Calculated properties

With r2SCAN meta-GGA, we obtain for tetragonal Sc3Rh2Au in P4/mmm a calculated band gap of 0.0 eV. Calculations on CaSbO2Cl in P21/m (+2% biaxial strain in the (001) plane) with revTPSS yield a calculated band gap of 3.4 eV. With HSE06 hybrid DFT, we obtain for rhombohedral LiB2AsO6 in R-3 a calculated band gap of 5.7 eV. With r2SCAN meta-GGA, we obtain for B2 NiSi in Pm-3m a calculated band gap of 0.0 eV. Experiment gives NiSi (Pnma) a band gap of 0 eV (a metal, no gap). Calculations on tetragonal KAc(CN2)2 in I422 with HSE06 hybrid DFT yield a calculated band gap of 4.5 eV. Calculations on rhombohedral SrTi4(AsO4)6 in R-3 with HSE06 hybrid DFT yield a calculated band gap of 4.9 eV. Calculations on AlB2N3 in I-4m2 (+1.5% biaxial strain in the (110) plane) with HSE06 hybrid DFT yield a calculated band gap of 4.3 eV. Calculations on rhombohedral LiSbTeO6 in R3 with r2SCAN meta-GGA yield a calculated band gap of 2.2 eV. With HSE06 hybrid DFT, we obtain for monoclinic Al2Te4O11 in P2_1/c a calculated band gap of 4.0 eV. Calculations on orthorhombic Pt2HfGe in Cmcm with HSE06 hybrid DFT yield a calculated band gap of 0.0 eV. Calculations on tetragonal MgHgTe2 in I-42d with HSE06 hybrid DFT yield a calculated band gap of 1.6 eV. With HSE06 hybrid DFT, we obtain for tetragonal Ca4Sb2S in I-42d a calculated band gap of 1.7 eV. With HSE06 hybrid DFT, we obtain for a random alloy of Ag0.5Cu0.5GaO2 in R-3m a calculated band gap of 2.1 eV. Calculations on rhombohedral Hg6ZnS2Se5 in R3m (under +3.38% shear between [0001] and [1-100]) with DFT-LDA yield a calculated band gap of 0.0 eV. With HSE06 hybrid DFT, we obtain for trigonal HgAs2 in P-3m1 a calculated band gap of 0.6 eV. Calculations on cubic AgSc2S4 in Fd-3m with HSE06 hybrid DFT yield a calculated band gap of 0.0 eV.